First-principles data

[r2SCAN+rVV10 shifted to the HSE06 gap] Gd₂SnAt₂ (space group P3̄m1, No. 164): calculated energy difference ΔE (absorption onset minus band gap) = 0.42 eV, photon energy at which the direct absorption coefficient reaches 10 μm⁻¹ = 0.77 eV, α_direct at λ = 589 nm = 21 per μm, ideal solar cell efficiency η (thickness L = 0.5 μm, direct absorption) = 2.9 %
[perturbation theory (r2SCAN)] LaSb₃S₆ (space group P2₁/m, No. 11): AMSET input high-frequency relative permittivity = 8.8
[DFT (r2SCAN)] film of Ru₃Ta on a-ZrO₂ (remark: a learned potential made the glass; this method failed a lab check: effective work function on HfO₂): effective work function (EWF) = 4.297 eV
[DFT (r2SCAN)] La₃ZnIn₂ (space group P4/mmm, No. 123): average Bader volume of La = 26.1 Å^3, average Bader volume of Zn = 27.2 Å^3, average Bader volume of In = 35.6 Å^3
[r2SCAN with spin–orbit coupling] ordered Mg₀.₅Zn₀.₅Se₀.₅S₀.₅ (space group P3m1, No. 156), holes: (S²σ/τ)_max at room temperature subject to abs(S) ≥ 100 μV/K = 5.7 ×10¹⁰ W/(m K² s)
[r2SCAN+rVV10] Ba₃UTe₇ (space group Imm2, No. 44): calculated band gap including spin-orbit coupling = 0.00 eV
[mBEEF] Sc₃In₂Al (space group P4/mmm, No. 123): electronic density of states near the Fermi level (within about 0.4 eV) = 0.756 states/eV per atom
[DFT (r2SCAN)] ScMg₂Au₄Al (space group R3̄m, No. 166): CIELAB lightness L* = 86, colour parameter a* = -2, yellowness (b*) = 2, C* value in CIELAB color space = 3
[DFT (r2SCAN)] α-CuInSe₂: G (polycrystalline average) = 23.6 GPa, E (polycrystalline average) = 62.7 GPa, elastic stiffness constant C11 = 80.9 GPa, elastic stiffness constant C12 = 53.2 GPa, elastic stiffness constant C33 = 80.0 GPa, elastic stiffness constant C44 = 33.5 GPa [experiment: shear modulus = 21.81 GPa (polycrystal, 295 K, from pulse-echo speeds of sound), Young's modulus = 58.94 GPa (polycrystal, 295 K, from pulse-echo speeds of sound)]
[DFT-PBEsol] Ba₂ZnSeO₆ (space group Fm3̄m, No. 225), -1.2% uniaxial deformation along [001]: strain energy = 0.386 meV atom⁻¹, uniaxial normal stress (compression negative) = -0.816 GPa
[r2SCAN+rVV10] Zr₄AlC₃ (space group P6₃/mmc, No. 194): intermediate principal plasma energy normalized to the largest = 1, solar-weighted absorptance of a planar surface = 50 %, visible light transmittance of a film 10 nm thick = 28 %, −Re(ε)/Im(ε) at a wavelength of 633 nm = 0.00, reflectance at 633 nm = 50 %, difference in %R between polarizations (λ = 633 nm) = 4 points
[DFT (r2SCAN)] Fe₃Pd (space group Fm3̄m, No. 225): formation enthalpy = 0.01 eV/atom